DFT results

RbVCl6 in R-3
functional: HSE06 hybrid DFT
calculated band gap: 1.9 eV

NaGaI4 in I-4
functional: G0W0 with spin-orbit coupling
calculated band gap: 4.8 eV

antifluorite lithium selenide, biaxially strained by -2% in the (111) plane
functional: DFT (PBEsol)
volume: 17 Å³ per atom
measured: unstrained Li2Se (Fm-3m): volume 18.05 Å³/atom (diffraction)

BaNbN2 in P4/nmm
functional: r2SCAN+rVV10
volume: 17 Å³ per atom

ZnSnN2 in Pmc21
functional: HSE06 hybrid DFT
calculated least direct gap: 1.35 eV
density: 6.56 g/cm³
energy above competing phases: 28 meV/atom

rock salt silver chloride, pressurized to 2 GPa
functional: PBE+D3(BJ)
hole mass (harmonic mean over directions): 0.666 m_e

NbRu3Al2 in P-3m1
functional: DFT (PBEsol)
energy of formation: -0.6 eV per atom

KNiGe(0 0 1) in P4/nmm, spin-paired calculation
functional: r2SCAN+rVV10
work function: 1.9 eV

w-BN in P63mc
functional: HSE06@PBE
calculated band gap: 6.6 eV
measured: BN (phase not stated): band gap 6.4 eV (300 K, indirect)

monoclinic germanium arsenide, freestanding sheet, 1-layer
functional: SevenNet-l3i5+D3(BJ) (machine-learned potential)
cleavage energy: 0.5 J/m²

NbNiSi in Pnma
functional: r2SCAN meta-GGA
density: 7.43 g/cm³
energy above competing phases: -47 meV/atom
cohesive energy: 6.01 eV/atom
states at Fermi level: 0.61 per eV per atom

Mn5Si3-type Y5Si3
functional: r2SCAN meta-GGA
net moment: 0.0 μB per atom

Y3Cu3O8 in Cm
functional: r2SCAN meta-GGA
density: 5.20 g/cm³
energy above competing phases: 84 meV/atom
cohesive energy: 5.70 eV/atom
states at Fermi level: 0.10 per eV per atom

NaLaZrO4 in Pnma
functional: r2SCAN meta-GGA
remark: without LO-TO splitting
top optical phonon: 640 cm⁻¹

delafossite silver indium oxide
functional: AFQMC on cohesion (with the RPA's size correction)
cohesive energy by AFQMC: 3.99 eV per atom
share of the cohesive energy that comes from correlation: 50 %

NbWSe3Te in P3m1, Br substituting for Se (site 3 of 3), 1 in 12
functional: PBE+D3(BJ)
remark: doubtful: the average over energy may be far from the value at the Fermi level itself, and can even change the other way
density of states within about 0.4 eV of the Fermi level: 0.538 states/eV per atom

cobalt chloride (CoCl2) in I41/amd
functional: r2SCAN+rVV10
largest atomic moment: 2.60 μB
magnetisation: 0.57 T
lead of parallel spins over the best other order: 5 meV per magnetic atom
measured: CoCl2 (rhombohedral, R-3m): ordered moment 3.1 μB (for Co, neutron diffraction)

CsRbTc2Cl6 in Fm-3m
functional: r2SCAN+rVV10
density: 3.73 g/cm³
energy above competing phases: 262 meV/atom
cohesive energy: 3.61 eV/atom

Ta4Ni3Zn in Fm-3m
functional: r2SCAN meta-GGA
energy of formation: 0.5 eV per atom

Ti3SiC2 in P63/mmc
functional: r2SCAN meta-GGA
share of sunlight that a flat surface absorbs: 46 %
plasmonic quality −ε1/ε2 at 633 nm: 0.00
reflectance at 633 nm: 52 %
transmittance of daylight through a film 10 nm thick: 22 %
contrast of the reflectance between polarisations at 633 nm: 1 points
ratio of the second-greatest to the greatest of the three principal plasma energies: 1

Cu2TeSe in P4mm
functional: anisotropic Eliashberg theory in PBEsol
superconducting temperature by anisotropic Eliashberg theory: 0.6 K

GeNH in P-43m
functional: r2SCAN+D4
density: 3.40 g/cm³
energy above competing phases: 216 meV/atom

Gd2CCl2 in P3m1
functional: r2SCAN+rVV10
density: 5.93 g/cm³
energy above competing phases: 64 meV/atom
cohesive energy: 5.49 eV/atom

FeO in C2/m
functional: r2SCAN+U
largest atomic moment: 3.58 μB
magnetisation: 0.05 T
size of the spin polarisation at Fermi level: 83 %
lead of parallel spins over the best other order: -33 meV per magnetic atom
measured: FeO (Fm-3m): ordered moment 4.03 μB (for Fe, for the composition Fe₀.₉₉O, at 8 K, by neutron diffraction, on a powder)